Benchmark for rock-salt BaS

Static dielectric constant
- calculated, revPBE: 16.3
- calculated, r²SCAN+D3: 12.7
- calculated, BLYP: 15.7
- calculated, HSE06 hybrid DFT: 13.4
- calculated, DFT (PBE): 15.04
- calculated, HSEsol: 13
- calculated, B3LYP: 13.8
- calculated, r²SCAN0: 12.1
- calculated, r2SCAN meta-GGA: 13.08
- calculated, DFT (PBEsol): 14.51
- calculated, HSE06+D3: 12.3
- calculated, PBE0: 13.2
- calculated, DFT-LDA: 14.23
- calculated, r²SCAN+rVV10: 12.6
- expt.: 11.3

Cohesive energy
- calculated, r²SCAN+rVV10: 5.1 eV/atom
- calculated, diffusion Monte Carlo on cohesion (with LDA's fixed nodes): 4.83 eV/atom
- calculated, diffusion Monte Carlo, on the r²SCAN+rVV10 structure: 4.87 eV/atom
- calculated, RPA, on the r²SCAN+rVV10 structure: 4.7 eV/atom
- calculated, DFT (PBE): 4.6 eV/atom
- calculated, AFQMC, on the r²SCAN+rVV10 structure: 4.9 eV/atom
- calculated, AFQMC on cohesion (with the RPA's size correction): 4.898 eV/atom
- calculated, the RPA on formation and cohesion (on r²SCAN's orbitals): 4.7 eV/atom
- calculated, r2SCAN meta-GGA: 4.92 eV/atom
- expt.: 918 kJ/mol, or 4.76 eV per atom (heats of formation)
- expt.: 217.6 kcal/mol, or 4.718 eV per atom

Entropy at 300 K
- calculated, DFT-LDA: 77.24 J/(K mol BaS)
- calculated, DFT (PBEsol): 78.84 J/(K mol BaS)
- calculated, PET-OMAD-S (machine-learned potential): 80.76 J/(K mol BaS)
- calculated, DFT (PBE): 80.84 J/(K mol BaS)
- expt.: 78.2 J/(mol K) (standard entropy, 298.15 K, evaluated compilation)

Density
- calculated, SCAN: 4.26 g/cm³
- calculated, HSEsol: 4.4 g/cm³
- calculated, vdW-DF-cx: 4.41 g/cm³
- calculated, DFT-LDA: 4.486 g/cm³
- calculated, DFT (PBE): 4.206 g/cm³
- calculated, r²SCANh: 4.24 g/cm³
- calculated, HSE06 hybrid DFT: 4.27 g/cm³
- calculated, DFT (PBEsol): 4.41 g/cm³
- calculated, r²SCAN+rVV10: 4.31 g/cm³
- calculated, r2SCAN meta-GGA: 4.24 g/cm³
- expt.: 4.3 g/cm³ (cubic, 293 K)
- expt.: 4.25 g/cm³ (given as specific gravity)
- expt.: 4.33 g/cm³ (x-ray)
- expt.: 4.36 g/cm³

Formation energy
- calculated, HSE06+D3: -2.447 eV/atom
- calculated, PET-MAD-S 1.6 (machine-learned potential): -2.482 eV/atom
- calculated, PBE0: -2.347 eV/atom
- calculated, DFT-LDA: -2.252 eV/atom
- calculated, MACE-MPA-0 (a learned potential that was trained on PBE), at its own relaxed structure and not DFT's: -2.076 eV/atom
- calculated, PET-OMAD-S (machine-learned potential): -2.111 eV/atom
- calculated, r²SCAN0: -2.531 eV/atom
- calculated, r2SCAN meta-GGA: -2.428 eV/atom
- calculated, DFT (PBE): -2.122 eV/atom
- calculated, MACE-MPA-0 (machine-learned potential): -2.085 eV/atom
- calculated, HSEsol: -2.342 eV/atom
- calculated, BEEF-vdW: -2.227 eV/atom
- calculated, HSE06 hybrid DFT: -2.315 eV/atom
- calculated, DFT (PBEsol): -2.143 eV/atom
- expt.: -460 kJ/mol, or -2.38 eV/atom (formation enthalpy, 298 K)
- expt.: -460.2 kJ/mol, or -2.385 eV/atom (formation enthalpy, 298.15 K)

Volume
- calculated, DFT (PBE): 33.38 Å³/atom
- calculated, PET-OMat (a learned potential that was trained on PBE), at its own relaxed structure and not DFT's: 33.64 Å³/atom
- calculated, PBE+D3(BJ): 32.41 Å³/atom
- calculated, CHGNet 0.3.0 (machine-learned potential): 33.32 Å³/atom
- calculated, PBE0: 32.89 Å³/atom
- calculated, r²SCANh: 33.16 Å³/atom
- calculated, WC: 32 Å³/atom
- calculated, r2SCAN meta-GGA: 33.16 Å³/atom
- calculated, HSE06 hybrid DFT: 32.9 Å³/atom
- calculated, revTPSS: 32.99 Å³/atom
- calculated, PET-MAD (a learned potential that was trained on r²SCAN), at its own relaxed structure and not DFT's: 33.07 Å³/atom
- calculated, PET-OMAD-S+D3(BJ) (machine-learned potential): 30.75 Å³/atom
- calculated, DFT (PBEsol): 31.89 Å³/atom
- calculated, PBEsol+D3(BJ): 30.63 Å³/atom
- expt.: 32.58 Å³/atom (diffraction)

Thermal expansion at 300 K
- calculated, PET-OMAD-S (machine-learned potential): 12.96 10⁻⁶/K
- calculated, DFT-LDA: 11.6 10⁻⁶/K
- calculated, DFT (PBE): 14.65 10⁻⁶/K
- calculated, DFT (PBEsol): 12.92 10⁻⁶/K
- expt.: 12 10⁻⁶/K (cubic, 298 to 1273 K)

Lattice constant a
- calculated, r2SCAN meta-GGA: 6.422 Å
- calculated, DFT (PBE): 6.429 Å
- calculated, SCAN: 6.416 Å
- calculated, r²SCAN+rVV10: 6.392 Å
- calculated, BLYP: 6.536 Å
- calculated, r²SCANh: 6.425 Å
- calculated, HSE06 hybrid DFT: 6.405 Å
- calculated, vdW-DF-cx: 6.343 Å
- calculated, RPBE: 6.513 Å
- calculated, DFT-LDA: 6.306 Å
- calculated, vdW-DF3-opt2: 6.362 Å
- calculated, DFT (PBEsol): 6.343 Å
- calculated, PBE0: 6.408 Å
- calculated, r²SCAN0: 6.41 Å
- expt.: 6.37 Å (rocksalt, 298 K)
- expt.: 6.387 Å (rock-salt)

Bulk modulus
- calculated, revTPSS: 43.3 GPa
- calculated, r2SCAN meta-GGA: 44.57 GPa
- calculated, SevenNet-0 (machine-learned potential): 36.63 GPa
- calculated, AM05: 43.5 GPa
- calculated, DFT (PBE): 41.89 GPa
- calculated, optB86b-vdW: 46.1 GPa
- calculated, HSE06 hybrid DFT: 44.15 GPa
- calculated, vdW-DF2: 40.3 GPa
- calculated, MACE-MPA-0+D3(BJ) (machine-learned potential): 45.64 GPa
- calculated, PBE0: 44.4 GPa
- calculated, PET-MAD, Reuss's bound at 300 K, on a structure that the potential relaxed and DFT didn't: 43.2 GPa
- calculated, DFT-LDA: 51.04 GPa
- calculated, vdW-DF3-opt2: 46.2 GPa
- calculated, rSCAN: 44.36 GPa
- expt.: 55.1 GPa (high-pressure X-ray diffraction)

Melting point
- calculated, DFT (PBEsol): 2174 K
- calculated, r2SCAN meta-GGA: 2336 K
- expt.: 2500 K (CRC Handbook value)
- expt.: 2250 °C, or 2523 K (approximate)